Simulation summary

Task: estimate the r2SCAN+rVV10 result for C9H9N3O2S2 (P-1).
Answer: volume 10 Å³/atom

Task: estimate the r2SCAN meta-GGA result for Li3LaSm2Se6 (C2/m).
Answer: volume 25 Å³/atom

Q: What does PET-OMat-S (machine-learned potential) give for CrN (I4/mmm) (-1% biaxial strain in the (110) plane)?
A: The volume is 9 Å³/atom.
When unstrained CrN (Fm-3m) is measured, the volume is 8.92 Å³/atom (diffraction).

Task: estimate the r2SCAN+rVV10 result for PtZrSe3Te (P3m1).
Answer: volume 25 Å³/atom

Q: What does PET-MAD-S 1.6 (machine-learned potential) give for Ag2CaSnCl6 (R3)?
A: The volume is 27 Å³/atom.

Q: What does r2SCAN+U give for NaTlPuF6 (P-31c)?
A: The volume is 20 Å³/atom.

Task: estimate the optB88-vdW result for Ti4Al (I4/m).
Answer: volume 17 Å³/atom

Q: What does r2SCAN meta-GGA give for Sc8Co2In (C2/m)?
A: The volume is 22 Å³/atom.